Within hybrid DFT (HSE06), hexagonal Rh₂KRbO₄ (No. 187) is found to have a calculated bandgap of 3.19 eV.
B1 LiCl was studied in HSE06+D3, where its calculated bandgap equals 8.20 eV. In the lab, it shows a band gap of 9.4 eV.
Within DFT (r2SCAN), cubic BF₃ (No. 221) is found to have a calculated bandgap of 6.48 eV.
Within DFT (r2SCAN), monoclinic GeOSe (No. 9) is found to have a calculated bandgap of 2.15 eV.
trigonal GdEuNaH₆ (No. 143) was studied in DFT (r2SCAN), where its calculated bandgap equals 0.41 eV.
rhombohedral Lu₂S₃ (No. 167) was studied in GW (G0W0@r2SCAN), where its calculated bandgap equals 4.07 eV. Experiment gives it a band gap of 3.2 eV.
trigonal SnTeS₄ (No. 164) was studied in r2SCAN+rVV10, where its calculated bandgap equals 0.65 eV.
Within hybrid DFT (HSE06), orthorhombic C₁₂H₁₇N₄O₆P (No. 31) is found to have a calculated bandgap of 4.09 eV.
Within HSE06+D3(BJ), In2BiSbSe4Te2 (Cm) is found to have a calculated bandgap of 0.37 eV.
Within M06-HF, monoclinic InRbI₄O₁₂ (No. 5) (-0.5% biaxial strain in the (001) plane) is found to have a calculated bandgap of 11.12 eV.
Within hybrid DFT (HSE06), trigonal BaSiPO₄N (No. 154) is found to have a calculated bandgap of 5.17 eV.
Within HSEsol, orthorhombic NbC (No. 63) (on the lattice of NbB) is found to have a calculated bandgap of 0.00 eV. In experiments on unstrained NbC (phase not stated), the band gap is 0 eV (a metal, no gap).
Within DFT (r2SCAN), tetragonal Au₄Ag₃Pd (No. 139) is found to have a calculated bandgap of 0.00 eV.
cubic BaAg₃Na₄F₁₂ (No. 204) was studied in DFT (r2SCAN), where its calculated bandgap equals 1.38 eV.
LiNb2O5 (Cmcm) was studied in hybrid DFT (HSE06), where its calculated bandgap equals 0.00 eV.
monoclinic AgRb₂SbS₄ (No. 14) was studied in hybrid DFT (HSE06), where its calculated bandgap equals 2.60 eV.